{"formula": "Ca2Ni3O8", "sg": "C2/m", "case": "(110) surface, 10.0 Å film", "xc": "r²SCAN", "surface EA [eV]": 4.93}
{"formula": "gamma-H2CdO2", "experiment": "H2CdO2 (P-3m1): band gap 4.45 eV (nanostructure, 40 nm, optical absorption)", "xc": "DD-r2SCANH", "calculated Eg [eV]": 5.03}
{"formula": "cubic perovskite BaZrO3", "case": "+2% strain along the [001] axis, no transverse cell relaxation", "experiment": "unstrained BaZrO3 (cubic perovskite, Pm-3m): smallest direct gap 5.3 eV (Gamma-Gamma)", "xc": "B3PW91", "calculated smallest direct gap [eV]": 5.141}
{"formula": "TiCuAl2 intermetallic", "sg": "P4/mmm, #123", "xc": "PET-OMat-S (machine-learned potential)", "lowest zone-center optical phonon frequency (negative if imaginary) [cm^-1]": 150.2}